First-principles data

AM05 gives BaSn₂O₃ (#15) a mean electronic relative permittivity of 5.881 and a long-wavelength refractive index (mean over directions) of 2.425.
PBEsol predicts that Rb₂CaMgBi₂ (#115) (remark: doubtful) has a mean electronic relative permittivity of 8.461 and a long-wavelength refractive index (mean over directions) of 2.909.
In experiments on Al0.8Sc0.2N (wurtzite, P63mc), the refractive index is 2.124 (film, at 1550 nm, in the basal plane, prism coupling). AK13 gives ScAl₄N₅ (#119) a mean electronic relative permittivity of 4.608, a long-wavelength refractive index (mean over directions) of 2.147 and a birefringence (extraordinary less ordinary index) of 0.024.
r2SCAN gives CaMgTl₂Br₆ (#148) a mean electronic relative permittivity of 3.658, a long-wavelength refractive index (mean over directions) of 1.913 and a birefringence (extraordinary less ordinary index) of -0.043.
PBEsol gives HgPbS2 (P-4m2) (remark: doubtful) a mean electronic relative permittivity of 8.519 and a long-wavelength refractive index (mean over directions) of 2.919.
PBEsol predicts that BeCu2Br3Cl (Cm) has a mean electronic relative permittivity of 4.353 and a long-wavelength refractive index (mean over directions) of 2.086.
r2SCAN+D3(BJ)-ATM gives CsKOsO₄ (#82) (fixed CsRbOsO₄ cell) a mean electronic relative permittivity of 2.314 and a long-wavelength refractive index (mean over directions) of 1.521.
PBEsol gives ScAgSe₂ (#113) (remark: doubtful) a mean electronic relative permittivity of 12.73, a mean lattice thermal conductivity at 300 K of 1.806 W/(m K), a lattice thermal conductivity across the c axis at 300 K of 1.827 W/(m K), a lattice thermal conductivity along the c axis at 300 K of 1.764 W/(m K), a mean lattice thermal conductivity at 300 K with a single isotope of each element of 1.814 W/(m K) and a long-wavelength refractive index (mean over directions) of 3.568.
PBEsol gives sodium tetrafluoroaurate(III) (#140) a mean electronic relative permittivity of 2.541, a long-wavelength refractive index (mean over directions) of 1.594 and a birefringence (extraordinary less ordinary index) of 0.043.
Experimentally, LuTaO4 (M'-type fergusonite, P2/a, P2/c) has an electronic permittivity of 4.18 (ceramic, 300 K, infrared reflectivity fit). HLE16 gives lutetium orthotantalate (#36) a mean electronic relative permittivity of 4.392 and a long-wavelength refractive index (mean over directions) of 2.096.